monoclinic AlNbO4 in C2/m, (010) surface, ending in AlNbO4 over AlNbO4, from the bulk band edges by DFT-HSE06 => surface electron affinity (EA) 2.95 eV
BiIn2Se4 in P4/nnc, S on Se's site, in the growth that favours it most by r²SCAN+rVV10 with HSE06 band edges (remark: further charges may be stable) => defect formation energy of the 0 charge state for E_F at the valence band edge 0.13 eV, defect formation energy of the -2 charge state for E_F at the valence band edge 4.36 eV
Ta5Sb4 on AlGaAs2(110) by DFT-r2SCAN => areal energy density of the interface 1.21 J/m²
Y2Ni2In in P4/mbm by DFT-r2SCAN => calculated bandgap 0.00 eV
K3Dy3US8 in R-3m by r²SCAN+rVV10 => electron effective mass in the ab plane 7.2 m₀
SrNb4O11 in P6_322 by DFT-r2SCAN (remark: signs depend on the cell's orientation) => r41 (ionic) -2.67 pm/V
Fm-3m CsF(110) on Pmn21 Te2SO7(010) by r²SCAN+rVV10 => work of separation (WoS) 0.104 J/m², shortest nearest-neighbor distance across the interface 3.10 angstrom, interface dipole barrier -0.0829 eV
Sc4RuIr2 in R-3m by DFT-r2SCAN => ρ × λ (worst axis) 24.1 ×10⁻¹⁶ Ω m²
TiCo3 in I4/mmm by PBEsol+DMFT => largest long-lived d-shell local moment in the paramagnetic state 0.431 μB, largest instantaneous d-shell moment m_inst 1.621 μB, ratio of the quasiparticle effective mass to the band mass 1.701
Dy3Co11B4 in P6/mmm by DFT-r2SCAN => average volume per atom 11.7 Å³/atom; vs lab value: volume 11.96 Å³/atom (diffraction)
Sr20Ta8O39 in P1 by DFT-r2SCAN => per-atom electron population of the occupied Ta(5d) states 2.5, centre of gravity of the occupied Ta 5d states with respect to the Fermi energy -7.23 eV, per-atom electron population of the occupied O(2p) states 5.1, centre of gravity of the occupied O 2p states with respect to the Fermi energy -5.93 eV
SrPd5P3 in Cmcm by DFT-r2SCAN => crystal density 7.73 g/cm3, energy of cohesion 4.32 eV per atom, DOS at E_F 0.346 per eV per atom
(001)-oriented Cr3C surface in Pnma, 4.5-Å-thick slab by DFT-PBEsol => calculated bandgap 0.00 eV
BiMoF6 in R-3 by r²SCAN+U => average volume per atom 16.2 Å³/atom
C49 hafnium digermanide by DFT-r2SCAN => shear modulus G 74.3 GPa, modulus of elasticity 185 GPa, Poisson's ratio (μ) 0.25, crystal density 10.1 g/cm3, bulk modulus of elasticity 120 GPa, universal anisotropy index A^U 0.24
YNi4ZnSn2 in R-3m by DFT-r2SCAN => electric field gradient V_zz at Y -1.76 ×10²¹ V/m², η_Q(Y) 0.00, electric field gradient V_zz at Zn -0.71 ×10²¹ V/m², η_Q(Zn) 0.00, abs(C_Q) for Zn 2.10 MHz, frequency of the uppermost Zn NQR line 0.631 MHz